DFT results

Ibam Ba2ZnSb2(110) on I-42d AgGaSe2(101)
functional: r2SCAN+rVV10
work of separation: 0.93 J/m²
shortest distance across: 2.66 Å
interface dipole: -2.26 eV

sodium strontium arsenide (NaSrAs) (P-62m), T = 600 K
functional: r2SCAN+rVV10
lattice thermal conductivity within one 100 nm grain (a): 1.1 W/(m K)
lattice thermal conductivity within one 100 nm grain (b): 1.1 W/(m K)
lattice thermal conductivity within one 100 nm grain (c): 1.4 W/(m K)

BaAgScSe3 (P21/m), Ag vacancy, in the growth that favours it most
functional: r2SCAN+rVV10 with HSE06 band edges
formation energy with Fermi level at valence band top (charge 0): 0.80 eV
formation energy with Fermi level at valence band top (charge -1): 0.82 eV

rubidium cadmium neptunium telluride (RbCdNpTe₃) (P2₁/m)
functional: r2SCAN+rVV10 shifted to the HSE06 gap
calculated onset above band gap: 0.03 eV
onset of direct absorption at 10 per μm: 2.12 eV
direct absorption at 589 nm: 8.6 per μm
efficiency of an ideal solar cell 0.5 μm thick by direct absorption: 28.7 %

cesium lead neptunium sulfide (Cs₂PbNpS₄) (P2/m)
functional: r2SCAN+rVV10
field gradient Vzz (Pb): 3.88 ×10²¹ V/m²
field gradient's asymmetry (Pb): 0.16

cesium indium telluride (CsIn₅Te₈) (C2/m)
functional: r2SCAN+rVV10
formation energy: -0.54 eV/atom

monoclinic PbCrO₄
functional: r²SCAN
strongest infrared line: 847 cm-1
strongest infrared line's intensity: 1175 km/mol
total infrared intensity: 4564 km/mol
highest polar longitudinal frequency: 986 cm-1

interfacial F interstitial, Er₃Si₅(0001) on Si(111), sheet concentration of 1.3×10¹⁴ atoms/cm²
functional: HSE06
remark: a coarse k-mesh; an idealized interface; the same calculation in r2SCAN failed its lab check
shift of the electron barrier (doped less clean): -0.01 eV

cobalt iron aluminum sulfide (CoFeAlS₄) (P4₁22)
functional: r²SCAN
volume: 16.6 Å³/atom

Zr₃Ru₂Ir intermetallic (P4/mmm)
functional: r²SCAN
states at Fermi level with spin-orbit coupling: 0.44 per eV per atom
cohesive energy with spin-orbit coupling: 6.66 eV/atom

TaNi₉Sn₂ intermetallic (P4/mmm)
functional: r²SCAN
absorption of a small sphere in water (400 to 700 nm): 14 μm²/μm³
absorption of a small sphere in water (700 to 1350 nm): 2.9 μm²/μm³

Ca4Al3Si (Pmm2)
functional: r²SCAN
mean Bader basin volume (Ca): 16.4 Å³
mean Bader basin volume (Al): 36.5 Å³
mean Bader basin volume (Si): 43.0 Å³

lithium barium antimonide (LiBaSb) (P6₃/mmc)
functional: evGW0 from r2SCAN
least direct gap by evGW0: 1.92 eV

Ba₂YZn₆ intermetallic (P6/mmm)
functional: r²SCAN
unscreened plasma energy of free electrons: 4.22 eV
least unscreened plasma energy over polarisations: 3.94 eV
lowest plasmon: 10.59 eV
plasmonic quality −ε1/ε2 at 633 nm: 1.1
sunlight absorbed by an opaque piece: 33 %
daylight through a 10 nm film: 46 %

uranium oxide (U₃O₈) (Cmmm), initial space group Cmmm
functional: r²SCAN
formation energy: -3.43 eV/atom
measured: U3O8 (α, Amm2): formation enthalpy = -854.1 kcal/mol (298 K, combustion calorimetry)

lithium ruthenium fluoride (LiRuF₆) (P312), +1.2% (0001) biaxial strain
functional: r²SCAN
lowest optical phonon at the zone centre (negative if imaginary): 126.1 cm⁻¹

C₁₀H₄Br₄N₂ (Cc), under 6 GPa
functional: r2SCAN+D3(BJ)
calculated smallest direct gap: 3.121 eV

SrZrSi₂O₇ (Cmcm)
functional: SevenNet-l3i5+D3(BJ) (machine-learned potential)
shear modulus (Hill average): 40.57 GPa
Young's modulus (Hill average): 106.7 GPa
Poisson's ratio (Hill average): 0.315
longitudinal speed of sound in a polycrystal: 6.151 km/s
transverse speed of sound in a polycrystal: 3.199 km/s
elastic Debye temperature: 450.8 K

magnesium palladium platinum boride (Mg₂Pd₂Pt₄B) (I4/mmm)
functional: r²SCAN
permittivity at 633 nm (ε1): -13
permittivity at 633 nm (ε2): 31

molybdenum niobium nitride (MoNb₂N₃) (P6₃/mmc)
functional: HSE06
remark: doubtful: it includes the strain energy of another functional's geometry
formation energy: -0.84 eV/atom

LaPt3B (Imma)
functional: r²SCAN
colour CIELAB (L*): 76
colour CIELAB (a*): 2
colour CIELAB (b*): -1
colour CIELAB (C*): 2

LiTaIrAl intermetallic (F-43m), under 8 GPa
functional: vdW-DF3-opt1
volume: 13.8 Å³/atom

TlCuNpTe3 (Cmcm)
functional: r2SCAN+rVV10
electron density of states mass: 5.3 m_e
effective density of conduction states at 300 K: 3.1e+20 per cm³
distance to the next conduction band of its spin: 0.00 eV
hole mass: 1.3 m_e
hole density of states mass: 1.4 m_e
effective density of valence states at 300 K: 4.3e+19 per cm³

InPS (C2/m)
functional: rev-vdW-DF2
lowest optical phonon at the zone centre (negative if imaginary): 75.71 cm⁻¹

iron vanadium oxide (FeV₃O₈) (P-1)
functional: r2SCAN+U
electron density of states mass: 12 m_e
effective density of conduction states at 300 K: 1e+21 per cm³
distance to the next conduction band of its spin: 0.01 eV
hole mass: 4.8 m_e
hole density of states mass: 5.8 m_e
effective density of valence states at 300 K: 3.5e+20 per cm³

NiTa electrode on HfSiO₄
functional: r2SCAN with HSE06 band edges
remark: a learned potential made the glass; doubtful
hole barrier: 4.492 eV

CsNO₂ (P3₁21), Ba_Cs center, chemical potentials set by the host's decomposition products
functional: r2SCAN with HSE06 band edges
remark: further charges may be stable
formation energy with Fermi level in mid gap: 1.12 eV

CdCl2-type NiCl₂
functional: r2SCAN+U+rVV10
mean on site force constant (Ni): 128 N/m
mean on site force constant (Cl): 97 N/m

Cd(OH)2 (Cm)
functional: r²SCAN
volume: 10.0 Å³/atom
measured: volume = 9.85 Å³/atom (diffraction)

CrP₂S₆ (R3), T = 300 K
functional: r2SCAN+rVV10
frequency below which heat is carried (50%): 57 cm-1
frequency below which heat is carried (90%): 120 cm-1

IrAgCu₂Al₄ intermetallic (P3m1)
functional: HSE06
formation energy: -0.43 eV/atom

Mn₂RhPd intermetallic (Cmmm)
functional: r²SCAN
states at the Fermi level: 0.59 per eV per atom